Simulation summary

trigonal copper indium diselenide (CuInSe2) (space group P3m1); r²SCAN; mean linear thermal expansivity at 300 K 9.448 ppm/°C; in-plane (⊥ c) coefficient of linear thermal expansion at 300 K 8.204 ppm/°C; linear thermal expansivity along c at 300 K 11.94 ppm/°C; Grüneisen constant γ at 300 K 0.995; isobaric heat capacity at 300 K 96.68 J/(mol K); entropy (298.15 K) 163.20 J/(mol K) [experimental value: CuInSe2 (I-42d): linear thermal expansion coefficient 6.6 10⁻⁶/K, linear thermal expansion coefficient 9.15 10⁻⁶/K (in the basal plane, 300 K, powder X-ray diffraction), linear thermal expansion coefficient 8.6 10⁻⁶/K (along c), standard entropy 158.2 J/(mol K) (298.15 K, adiabatic calorimetry)]
cubic Nb₂CrFe (space group Fm-3m); PBEsol+DMFT; Sommerfeld constant 8.808 mJ/(mol K²)
tetragonal Co₄Ga (space group I4/m); PBEsol+DMFT; Sommerfeld constant 48.885 mJ/(mol K²)
tetragonal Cr₅B₃ (space group I4/mcm); r2SCAN+DMFT at 600 K with a fixed double counting; DMFT magnetic-ion character of the band-edge states (lesser of the two edge values, 0 if there is no gap or a broad band defines it) 0.00 %; electronic heat capacity coefficient by DMFT 15.52 mJ/(mol K²)
tetragonal NiHfAs₂ (space group P4/nmm); PBEsol+DMFT; Sommerfeld constant 3.192 mJ/(mol K²)
tetragonal SrCu₈As₄ (space group I4/m); r²SCAN; E above hull 0.0 meV per atom; cohesive energy per atom 3.66 eV per atom; total density of states (TDOS) at E_F 0.28 per eV per atom; Sommerfeld parameter γ from the bare DOS at E_F 8.6 mJ/(mol K²); density 7.14 g/cc
tetragonal Nb₄CO₂N (space group P4/mmm); PBEsol+DMFT; Sommerfeld constant 8.488 mJ/(mol K²)
orthorhombic BaLa₄S₆ (space group Cmcm); r2SCAN+rVV10; E above hull 41 meV per atom; cohesive energy per atom 5.88 eV per atom; total density of states (TDOS) at E_F 0.33 per eV per atom; Sommerfeld parameter γ from the bare DOS at E_F 8.5 mJ/(mol K²); density 4.84 g/cc
trigonal zinc(II) oxide (ZnO) (space group P3m1); r²SCAN; heat capacity C_v at 50 K 8.0 J/(mol K); heat capacity C_v at 100 K 18.0 J/(mol K); heat capacity C_v at 200 K 32.4 J/(mol K); heat capacity C_v at 298 K 39.8 J/(mol K); heat capacity C_v at 600 K 47.0 J/(mol K); heat capacity C_v at 1000 K 48.8 J/(mol K) [experimental value: ZnO (zincite, P63mc): heat capacity 40.25 J/(mol K) (298 K)]
monoclinic C₁₄H₁₆N₁₄Zn (space group C2/m); r2SCAN+rVV10; phonon entropy at 50 K 58 J/(mol K); phonon entropy at 100 K 166 J/(mol K); phonon entropy at 200 K 342 J/(mol K); phonon entropy at 298 K 490 J/(mol K); phonon entropy at 600 K 886 J/(mol K); phonon entropy at 1000 K 1296 J/(mol K)
triclinic Nb₆V₂W (space group P-1); r²SCAN; E above hull 65 meV per atom; cohesive energy per atom 6.19 eV per atom; total density of states (TDOS) at E_F 0.94 per eV per atom; Sommerfeld parameter γ from the bare DOS at E_F 19.89 mJ/(mol K²); density 9.20 g/cc; DFT+SOC formation energy 0.024 eV per atom
YVSe4 (space group P-1); r2SCAN+rVV10; heat capacity C_v at 50 K 57.6 J/(mol K); heat capacity C_v at 100 K 99.6 J/(mol K); heat capacity C_v at 200 K 129.6 J/(mol K); heat capacity C_v at 298 K 139.2 J/(mol K); heat capacity C_v at 600 K 147.0 J/(mol K); heat capacity C_v at 1000 K 148.8 J/(mol K)
hexagonal Ti₂AgPdGa₂ (space group P-6m2), pressure: 12 GPa; PBEsol+DMFT; Sommerfeld constant 11.448 mJ/(mol K²)
trigonal LaY₃Al₈ (space group P3m1); r²SCAN; E above hull 28 meV per atom; cohesive energy per atom 4.30 eV per atom; total density of states (TDOS) at E_F 0.54 per eV per atom; Sommerfeld parameter γ from the bare DOS at E_F 15.4 mJ/(mol K²); density 4.13 g/cc
monoclinic CdSnSbAs (space group Cc); r2SCAN+rVV10, harmonic, at constant volume; isochoric heat capacity at 298 K from r2SCAN harmonic lattice dynamics 96.0 J/(mol K)
orthorhombic indium(III) arsenate (InAsO4) (space group Cmmm); r²SCAN; lowest Γ-point phonon frequency excluding acoustic modes (imaginary reported as negative) 80.08 cm^-1; mean linear thermal expansivity at 300 K 5.748 ppm/°C; Grüneisen constant γ at 300 K 1.198; isobaric heat capacity at 300 K 110.16 J/(mol K); entropy (298.15 K) 107.16 J/(mol K) [experimental value: InAsO4 (phase not stated): heat capacity 119.32 J/(mol K) (298 K)]